DFT results

At the DFT-r2SCAN level, GeSi$_{2}$Sr$_{5}$ (No. 140) shows a D(E$_{F}$) of 0.28 per eV per atom. According to r²SCAN+U, K$_{2}$MnO$_{10}$Si$_{4}$ (No. 2) has an opposite-spin valence band edge below the VBM of 1.79 eV and a conduction band edge splitting ΔE$_{c}$ between spin channels of 0.14 eV. According to DFT-r2SCAN, an Ir$_{6}$MnW(001) slab (No. 123) (terminated by 4 Ir, with WMnIr$_{2}$ beneath) has a work function of 5.19 eV. According to DFT-HSE06, AlB3P4 (Cm) (+1.6% biaxial strain in the (010) plane, other dimensions held) has a computed minimum vertical band gap of 1.546 eV. At the r²SCAN+rVV10 level, Ba$_{2}$EuTe$_{3}$ (No. 164) shows a computed E$_{g}$ of 0.00 eV. According to DFT-PBEsol, O$_{9}$Pb$_{3}$Sc$_{4}$ (No. 146) has a hole eff. mass (directional harmonic avg.) of 1.240 m₀. According to DFT-r2SCAN, AlInO$_{4}$Zn (No. 63) has a hydrostatic pressure coefficient of the energy gap of 34.3 meV/GPa, a computed V(dE_g/dV) of -5.91 eV, a computed change in the smallest direct energy gap per unit volumetric strain of -6.20 eV and a bulk modulus of 172 GPa. At the r²SCAN+rVV10 level, BaGa2Se4 (I422) (at 600 K) shows a κ$_{L}$ along a in a single 100 nm grain of 0.62 W m⁻¹ K⁻¹, a lattice thermal conductivity κ$_{L}$ of an individual 100 nm crystallite along the b axis of 0.62 W m⁻¹ K⁻¹ and a lattice contribution to the thermal conductivity along c within one grain of size 100 nm of 2.2 W m⁻¹ K⁻¹. At the DFT-r2SCAN level, Au$_{5}$Mg (No. 12) shows a bulk elastic modulus of 135 GPa. At the DFT-r2SCAN level, FeGaIr (No. 189) shows a computed E$_{g}$ of 0.00 eV. Experiment gives HgSe (F-43m) a volume of 28.15 Å³/atom (diffraction). At the PET-OMat-S (machine-learned potential) level, tiemannite (mercury selenide) shows an average volume per atom of 30.8 A^3/atom. According to r²SCAN+rVV10 shifted to the HSE06 gap, C6H4Cl2O2S (P21/c) has a direct absorption onset at α = 1 μm⁻¹ of 4.29 eV, a computed optical absorption onset relative to E$_{g}$ of 0.12 eV, a direct absorption onset at α = 10 μm⁻¹ of 4.39 eV, a direct absorption coefficient at 589 nm of 0.00 per μm and a theoretical maximum power conversion efficiency of a 0.5 μm thick solar cell from direct absorption of 0.0 %. According to DFT-HSE06, Co$_{2}$MnSb (No. 225) (at the lattice parameters of Co$_{2}$MnGa) has a lowest optical phonon frequency at Γ (imaginary shown as negative) of 189.6 1/cm. According to DFT-r2SCAN, Co$_{2}$CuSe$_{4}$ (No. 12) has a plasma frequency of 2.81 eV, a r.m.s. Fermi speed of 3.57 ×10⁵ m/s, a ρλ of 26.0 ×10⁻¹⁶ Ω m², a smallest intraband plasma frequency of 2.14 eV, a maximum plasma frequency of 3.14 eV and a resistivity–mean free path product along the best axis of 21.3 ×10⁻¹⁶ Ω m². At the r²SCAN+rVV10 level, K$_{4}$La$_{3}$NpS$_{8}$ (No. 166) shows a net magnetization of 0.25 μB per atom. According to r²SCAN+U, BeMoF5 (C2/c) has a computed minimum vertical gap between the valence and conduction bands of 4.70 eV. According to r²SCAN+rVV10, Fm-3m Pd(100) on P4/nmm WO3(001) has a shortest film–substrate distance of 2.11 Å and an interface dipole potential step ΔV of -1.30 eV. According to r²SCAN+rVV10, AsCoTa$_{4}$ (No. 124) has a shear modulus G of 122 GPa and a Young modulus of 310 GPa. According to DFT-r2SCAN, Li$_{3}$RbSe$_{2}$ (No. 12) has a m* of holes at 6° from the c-axis of 0.69 m₀, a m$_{h}$* along b of 3.0 m₀ and a hole effective mass at 6° from the a* axis of 8.9 m₀. According to DFT-r2SCAN, AuCa$_{2}$Pd$_{4}$Sb$_{3}$ (No. 115) has a DOS(E$_{F}$) (with SOC) of 0.50 per eV per atom. According to DFT-r2SCAN, NaNiPu$_{2}$S$_{4}$ (No. 63) has an unsigned on-site spin magnetic moment (Ni, w/ SOC) of 0.74 μB, an unsigned on-site spin magnetic moment (Pu, w/ SOC) of 4.43 μB and a net spin moment with SOC of 8.71 μB per formula unit. In experiments on ZnGeAs2 (I-42d), the band gap is 1.15 eV. At the DFT-PBEsol level, zinc germanium arsenide (ZnGeAs$_{2}$) (No. 160) shows a computed E$_{g}$ of 0.00 eV. At the DFT-r2SCAN level, Ga$_{2}$PtSc$_{2}$ (No. 127) shows a mean Bader charge on scandium atoms of 1.55 e, a mean Bader charge on platinum atoms of -1.57 e and a mean Bader charge on gallium atoms of -0.76 e. At the r²SCAN+rVV10 level, C$_{9}$H$_{8}$ClCoN$_{3}$O$_{3}$ (No. 9) shows a net magnetization of 0.12 μB per atom.